Computed values

ordered W0.5Mo0.5S3 [P3m1]
functional: PET-OMAD-S (machine-learned potential)
average volume per atom: 25.9 Å³/atom

C15 HfZn2 [Fd-3m]
functional: r2SCAN
average volume per atom: 16.1 Å³/atom
lab value: volume 16.34 Å³/atom (diffraction)

hexagonal lanthana [P-3m1]
functional: MS1
average volume per atom: 16.4 Å³/atom
lab value: La2O3 (Ia-3): volume 18.62 Å³/atom (diffraction)

RbK2Tl2Cl5 [Immm]
functional: r²SCAN+rVV10
average volume per atom: 31.9 Å³/atom